First-principles data

crystal & space group & experiment & method & result \\
\hline
Ag$_{6}$ZnSb & P4/mmm & - & r²SCAN & 450 nm reflectance 57 %; 550 nm reflectance 71 %; 633 nm reflectance 78 %; 650 nm reflectance 79 % \\
Ti8Al4CN3 & P-3m1 & - & r²SCAN & ratio of absorption cross-section to particle volume for a small sphere suspended in water at wavelengths of 400 to 700 nm 14 μm²/μm³; ratio of absorption cross-section to particle volume for a small sphere suspended in water at wavelengths of 700 to 1350 nm 6.3 μm²/μm³ \\
laffittite (AgHgAsS$_{3}$) & - & optical gap 1.9 eV (at an unstated temperature), band gap 1.9 eV (powder) & HSE & calculated direct gap E$_{g}$^dir 2.16 eV; calculated band gap in the presence of spin-orbit coupling 2.02 eV \\
AgAuIn$_{2}$ & P$\bar{3}$m1 & - & vdW-DF-cx & formation enthalpy -0.09 eV atom⁻¹ \\